| crystal | symmetry | case | method | K_0 [GPa] | expt. |
|---|---|---|---|---|---|
| Bi4Ti3O12 | Pc | - | r2SCAN | 84 | - |
| TmCo2Ga3 | Cmcm | - | r2SCAN | 115 | - |
| monoclinic tungsten cobalt phosphide W2CoP3 | C2/m | - | r2SCAN | 203 | - |
| monoclinic SrCaTi2Ge2O10 | P2_1 | - | r2SCAN | 115 | - |
| monoclinic PbSn6GeS8 | Pm | - | r2SCAN+rVV10 | 33 | - |
| triclinic C14H28N2O4 | P-1 | - | r2SCAN+rVV10 | 15 | - |
| trigonal H8TiP2F6 | P-3m1 | - | SevenNet-l3i5+D3(BJ) (machine-learned potential) | 28 | - |
| Ni5Al3 | Cmmm | - | r2SCAN | 188 | - |
| hexagonal Zr-Mn-Bi compound Zr2Mn3Bi | P6_3/mmc | - | r2SCAN | 88 | - |
| Ba2MnB6O12 | R-3 | - | r2SCAN+U | 66 | - |
| orthorhombic Al3As2N | Cmc2_1 | - | PBEsol | 102 | - |
| Lu4NiGa12 | Im-3m | - | r2SCAN | 90 | - |
| tetragonal Ca-Ir-Pd-Ga compound Ca2IrPd3Ga4 | P-4m2 | - | r2SCAN | 104 | - |
| monoclinic strontium gold germanide Sr2Au2Ge | C2/m | - | r2SCAN | 48 | - |
| anticotunnite Mg2Ge | - | - | PBEsol | 55 | Mg2Ge (Fm-3m): bulk modulus = 54.6 GPa (Voigt average from measured stiffnesses) |
| hexagonal titanium zinc carbide Ti3ZnC2 | P6_3/mmc | - | r2SCAN | 155 | - |
| tetragonal YSnOSe2 | P4/nmm | - | r2SCAN+rVV10 | 57 | - |
| tetragonal calcium yttrium selenide CaY3Se4 | I4/mmm | - | r2SCAN | 76 | - |
| orthorhombic Sr-Au-Al compound SrAu2Al5 | Immm | - | r2SCAN | 89 | - |
| Rh4Si3Sb | Pm | - | r2SCAN | 182 | - |
| trigonal strontium tin selenide SrSn2Se3 | P-3m1 | - | SevenNet-0 (machine-learned potential) | 44 | - |
| tetragonal Ir-Zn-Ga compound Ir3ZnGa2 | P4/mmm | - | r2SCAN | 244 | - |
| Cu3PdO4 | Fmmm | - | r2SCAN+U | 169 | - |
| orthorhombic Zn4H2SCl4 | Cmc2_1 | - | r2SCAN | 23 | - |
| rhombohedral strontium indium phosphide SrIn2P2 | R-3m | - | r2SCAN+rVV10 | 59 | - |
| hexagonal niobium boride NbB2 | P6/mmm | keeping the WB2 lattice | MACE-MPA-0 (machine-learned potential) | 315 | - |
| cubic Sc-Ni-Cu compound Sc4NiCu | F-43m | - | r2SCAN | 81 | - |
| VSi2 | I4/mmm | - | r2SCAN | 187 | VSi2 (P6222): bulk modulus = 167.2 GPa (single crystal, Hill average of measured single-crystal elastic constants) |
| tetragonal Mg-Zr-Ti compound MgZr3Ti2 | P4/mmm | - | r2SCAN | 82 | - |
| rhombohedral cesium lithium scandium chloride Cs2LiScCl6 | R-3m | - | r2SCAN+rVV10 | 24 | - |
| orthorhombic titanium tantalum silicide TiTa2Si6 | C222 | - | r2SCAN | 182 | - |
| Tb3YN2 | P63/mmc | - | r2SCAN | 82 | - |